{"formula": "vacancy-ordered double perovskite Cs2HfI6", "expt.": "volume 43.46 Å³/atom (diffraction)", "xc": "PBE", "volume [Å³/atom]": 48.1}
{"formula": "antifluorite Li2Te", "case": "+2.4% [111] uniaxial strain, lateral dimensions fixed", "xc": "PBEsol", "theoretical band gap [eV]": 2.30}
{"formula": "Cl3 V1", "sg": "P-1, #2", "xc": "r2SCAN+U", "maximum atomic magnetic moment μ_max [μB]": 1.75, "magnetic polarization J [T]": 0.00, "energy gain of the FM state over the most stable alternative spin configuration [meV per magnetic atom]": -1}
{"formula": "As6 Cl8 O5", "sg": "P1, #1", "case": "anion: Cl", "xc": "r2SCAN+D4", "hydrolysis reaction energy ΔE for HCl generation [eV per H₂O]": 0.15}
{"formula": "Cs2PbHgCl6", "sg": "P21/m", "xc": "r2SCAN+rVV10", "formation energy per atom [eV/atom]": -1.66}
{"formula": "Lu1 O8 P2 Sc1", "sg": "I-4m2, #119", "xc": "AM05", "m_h* (harmonic average over directions) [m₀]": 2.646, "mixing energy relative to LuPO4 and ScPO4 in the I41/amd structure [meV atom⁻¹]": 8.848}
{"formula": "LiInSn2", "sg": "P212121", "xc": "r2SCAN", "crystal density [g/cm3]": 5.08, "energy relative to competing phases [meV atom⁻¹]": 77, "E_coh [eV/atom]": 2.77}
{"formula": "B2 Mo1 O6", "sg": "Pmn2_1, #31", "xc": "r2SCAN+U", "crystal density [g/cm3]": 3.21, "energy relative to competing phases [meV atom⁻¹]": 42}
{"formula": "Ti2AlC MAX phase", "sg": "P63/mmc", "expt.": "a = 3.06, c = 13.647 Å (powder XRD), density 4.11 g/cm³ (theoretical density from lattice parameters)", "xc": "PBEsol", "lattice constant a [Å]": 3.038, "c [Å]": 13.63, "crystal density [g/cm3]": 4.107, "⟨d_NN⟩ [Å]": 2.285}
{"formula": "Ba2CuMoO6", "sg": "I4/mmm", "xc": "r2SCAN", "volume [Å³/atom]": 13.4}
{"formula": "CsBiSbF7", "sg": "P1", "xc": "HSE06", "theoretical min. direct gap [eV]": 5.40}
{"formula": "ordered Mg0.5Zn0.5Te(11-20) surface", "sg": "P3m1, #156", "case": "film thickness 8.8 Å", "xc": "PBEsol", "surface EA [eV]": 3.38}
{"formula": "monoclinic MgWO4", "expt.": "static permittivity 18 (298 K, component eps11, 5-500 kHz)", "xc": "r2SCAN", "low-frequency dielectric constant": 13.3}
{"formula": "ZrMnGe", "sg": "Pnma", "xc": "r2SCAN", "crystal density [g/cm3]": 7.10, "energy relative to competing phases [meV atom⁻¹]": 6, "E_coh [eV/atom]": 4.97, "DOS(E_F) [per eV per atom]": 0.26}
{"formula": "NaNiAs", "sg": "P4/nmm", "xc": "r2SCAN", "volume [Å³/atom]": 17.8}
{"formula": "β-SiC", "case": "+2% [001] uniaxial strain, lateral dimensions fixed", "expt.": "unstrained SiC (zincblende, F-43m): electron mass 0.31 m_e", "xc": "PBE", "m_e* [m₀]": 0.30}
{"formula": "Re3Pd2", "sg": "P-3m1", "xc": "BEEF-vdW", "crystal density [g/cm3]": 16.84, "DOS(E_F) [per eV per atom]": 0.86}
{"formula": "Br3 Gd8 O8", "sg": "C2/m, #12", "xc": "r2SCAN+rVV10", "maximum atomic magnetic moment μ_max [μB]": 6.94, "energy gain of the FM state over the most stable alternative spin configuration [meV per magnetic atom]": -3}
{"formula": "WC-type MoP", "xc": "PET-OMat-S (machine-learned potential)", "softest optical mode frequency at q = 0 (negative if unstable) [cm-1]": 370.8}
{"formula": "Be2 Ni1 Sc1", "sg": "Cmcm, #63", "xc": "PBE", "crystal density [g/cm3]": 3.99, "E_coh [eV/atom]": 4.35, "DOS(E_F) [per eV per atom]": 0.54}
{"formula": "Al1 Rb1 S2", "sg": "C2/c, #15", "xc": "G₀W₀@r2SCAN", "theoretical direct–fundamental quasiparticle gap difference (G₀W₀, electron–hole interaction neglected) [eV]": 0.00}
{"formula": "Bi1 Sb1 Se3", "sg": "R3m, #160", "case": "free-standing 2D crystal, 1 ML", "xc": "PET-OMAD-S+D3(BJ) (machine-learned potential)", "cleavage energy [J/m^2]": 0.67}
{"formula": "C4 Mo1 Si3", "sg": "P3m1, #156", "xc": "PET-OMAD-S (machine-learned potential)", "G_Hill [GPa]": 114.0, "E_VRH [GPa]": 290.3, "elastic tensor component C11 [GPa]": 382.9, "elastic tensor component C12 [GPa]": 126.5, "elastic tensor component C13 [GPa]": 108.7, "elastic tensor component C33 [GPa]": 470.6}
{"formula": "Ag1 Rh3", "sg": "Pm-3m, #221", "xc": "rSCAN", "remark": "doubtful", "density of states N(E) averaged over approximately E_F ± 0.4 eV [states/eV per atom]": 1.484}
{"formula": "Fe1 Ni1 Si2", "sg": "P2_1, #4", "xc": "r2SCAN", "crystal density [g/cm3]": 6.55, "energy relative to competing phases [meV atom⁻¹]": 8, "DOS(E_F) [per eV per atom]": 0.30}
{"formula": "Au1 Ba1", "sg": "Pm-3m, #221", "xc": "PBE", "net magnetic moment μ [Bohr magnetons per atom]": 0.00}
{"formula": "KBrO3", "sg": "R3m", "expt.": "density 3.24 g/cm³", "xc": "r2SCAN+rVV10", "crystal density [g/cm3]": 3.42, "energy relative to competing phases [meV atom⁻¹]": 112, "E_coh [eV/atom]": 2.91}
{"formula": "N2 Si1 Zn1", "sg": "R3m, #160", "xc": "PBEsol", "m_h* (harmonic average over directions) [m₀]": 0.582, "G_Hill [GPa]": 92.95, "E_VRH [GPa]": 239.2, "elastic tensor component C11 [GPa]": 337.0, "elastic tensor component C12 [GPa]": 123.5}
{"formula": "As1 La5 Ni1 Sn1", "sg": "Fmmm, #69", "xc": "r2SCAN", "crystal density [g/cm3]": 6.57, "energy relative to competing phases [meV atom⁻¹]": 44, "E_coh [eV/atom]": 4.58, "DOS(E_F) [per eV per atom]": 0.74}
{"formula": "AlB2-type ZrB2", "case": "pressure: 10 GPa", "expt.": "ZrB2 (P6/mmm) at ambient pressure: volume 10.18 Å³/atom (diffraction)", "xc": "r2SCAN", "volume [Å³/atom]": 9.9}
{"formula": "ordered W0.5Mo0.5N", "sg": "P6_3/mmc, #194", "case": "V_W⁰, simulation box of 32 atoms", "xc": "PBE", "density of states N(E) averaged over approximately E_F ± 0.4 eV [states/eV per atom]": 0.356}
{"formula": "Ag1 Tb2 Tl1", "sg": "P4/mmm, #123", "xc": "r2SCAN", "volume [Å³/atom]": 25.5}